First-principles data

When CaNiN (P4_2/mmc) is calculated with PBEsol+DMFT, the largest paramagnetic-state d-shell local moment at long times is 0.179 μB, the maximum short-time (τ = 0) d-shell moment is 1.028 μB and the m*/m_band is 1.519.

When Mg2Zn5S7 (R3m) is calculated with DFT-HSE06, the minimum optical phonon frequency ω_min at the Γ point (imaginary modes negative) is 32.43 1/cm.

We ran DFT-r2SCAN on marcasite-type MnSb2 and found that its EFG tensor eigenvalue Vzz for Mn is 2.29 ×10²¹ V/m², its asymmetry parameter of the electric field gradient at Mn is 0.85, its magnitude of the Mn quadrupole coupling constant is 18.3 MHz, its highest ν_NQR(Mn) is 4.96 MHz, its EFG tensor eigenvalue Vzz for Sb is 16.4 ×10²¹ V/m² and its asymmetry parameter of the electric field gradient at Sb is 0.92.

When an Al_Ga center (site 1 of 2) in BaGa4O7 (Pmn2_1) (site fraction 1/16) is calculated with TM (remark: doubtful: it includes the strain energy of another functional's geometry), the energy of substitution is -2.9 eV.

When holes in Ca2Zn2P3 (C2/m) is calculated with r2SCAN + spin-orbit coupling (remark: The undoped crystal's own electrons and holes change the coefficient by 10 μV/K or more up to 10¹⁸ per cm³ at 600 K and up to 10¹⁹ at 900 K, and the second set's often at heavier doping and lower temperature too. Those values hang on the gap, and on giving electrons and holes the same relaxation time. r2SCAN usually makes a gap too narrow. HSE06 gives these bands a gap of 0.98 eV), the S (600 K, doping 1e+18 cm⁻³) is 480 uV/K, the S (600 K, doping 1e+19 cm⁻³) is 361 uV/K, the S (600 K, doping 1e+20 cm⁻³) is 170 uV/K and the S (600 K, doping 1e+21 cm⁻³) is 23 uV/K.

When RbTcI6 (C2/m) is calculated with r2SCAN+rVV10, the calculated energy gap is 0.0 eV.

When Cs2WO4 (Pnma) is calculated with r2SCAN+rVV10, the crystallographic density Dx is 5.40 g/cm^3, the formation energy with respect to competing phases is -115 meV per atom and the cohesive energy per atom is 5.45 eV per atom.

When SnSe (Fmm2) (pressurized to 2 GPa) is calculated with rev-vdW-DF2, the average volume per atom is 27 Å3/atom. Experiment gives SnSe (Fm-3m) at ambient pressure a volume of 27.27 Å³/atom (diffraction).

When Nb2O2(Se2O5)(SeO3)2 (Pc) is calculated with DFT-r2SCAN, the elastic stiffness C44 is 23.4 GPa, the elastic stiffness C55 is 26.3 GPa, the elastic stiffness C66 is 13.6 GPa, the elastic stiffness C15 is 14.8 GPa, the elastic stiffness C25 is -6.1 GPa and the elastic stiffness C35 is -22.0 GPa.

When the (021) surface of PtGeSe (Pca21) (ending in Se over Pt, Se, half a plane of Ge, Pt and Se, from the bulk band edges) is calculated with DFT-HSE06, the surface ionization potential (IP) is 5.5 eV.

When Sr2GeTe4 (P2_1/m) is calculated with r2SCAN+rVV10, the conduction-band effective mass is 0.44 m_e.

We ran r2SCAN+rVV10 shifted to the HSE06 gap on Y2Te3 (Fddd) and found that its calculated excess of the optical onset over the energy gap is 0.91 eV, its lowest photon energy with direct absorption coefficient α_dir ≥ 10 μm⁻¹ is 2.34 eV, its direct contribution to the absorption coefficient at 589 nm is 1.1 per μm and its η_max of an ideal 0.5 μm thick solar cell (direct transitions only) is 11.4 %.

We ran DFT-r2SCAN on Nb2AlC/ZnO(0001) and found that its interfacial energy is -2.31 J m⁻².

We ran r2SCAN+rVV10 on BaTi3Bi4 (Fmmm) and found that its per-atom electron population of the occupied Bi(6p) states is 3.8 and its occupied Bi 6p band centre relative to EF is -2.64 eV.

We ran r2SCAN+U on InCrO3 (Pnma) and found that its total magnetic moment per atom is 0.0 μ_B/atom.

When rhombohedral LaCuO3 is calculated with DFT-r2SCAN, the calculated min. direct gap is 0.90 eV.

We ran DFT-r2SCAN on Cu2HfTe2Se (C2/m) and found that its energy above the convex hull is 14 meV per atom, its cohesive energy per atom is 4.21 eV per atom, its crystallographic density Dx is 7.42 g/cm^3 and its ΔHf (incl. SOC) is -0.665 eV per atom.

We ran PBEsol+SOC on TiZn2Sb (I-4m2) and found that its near-Fermi-level density of states (DOS, window half-width ≈ 0.2 eV) is 0.500 states/eV per atom and its average electron speed at the Fermi level is 3.842 10⁵ m/s.

When MgCd3Te4 (P-4m2) is calculated with HSE12, the calculated energy gap is 2.2 eV.

When KVBr4 (P-1) is calculated with r2SCAN+U+rVV10, the in-plane effective mass of holes is 2.3 m_e, the valence-band density-of-states effective mass is 2.6 m_e, the effective density of states in the valence band at 300 K is 1.1e+20 per cm³, the valence-band separation Ev1 − Ev2 within the VBM spin channel is 0.21 eV and the ΔE to VB top of opposite spin is 0.31 eV.

When an O_P center in Ga7AlP8 (F-43m) (16e (0.38, 0.38, 0.38)) is calculated with r2SCAN with HSE06 band edges, the number of unpaired electrons in the +1 charge state is 0.00, the number of unpaired electrons in the 0 charge state is 1 and the number of unpaired electrons in the -1 charge state is 0.00.

We ran DFT-r2SCAN on Co4RhS8 (C2/m) and found that its reflectivity for light of wavelength 450 nm is 43 %, its reflectivity for light of wavelength 550 nm is 45 %, its reflectivity for light of wavelength 633 nm is 46 % and its reflectivity for light of wavelength 650 nm is 46 %.

When TiMn2C (P4/nmm) is calculated with DFT-r2SCAN, the largest atom-resolved magnetic moment is 3.35 μB, the magnetization is 0.03 T and the magnitude of the spin polarisation of the Fermi-level density of states is 3 %.

When 1T-NbSe2 (P-3m1) (shear strain of +1.8% between the [11-20] and [0001] directions) is calculated with GFN1-xTB (tight binding), the minimum optical phonon frequency ω_min at the Γ point (imaginary modes negative) is 102.9 1/cm.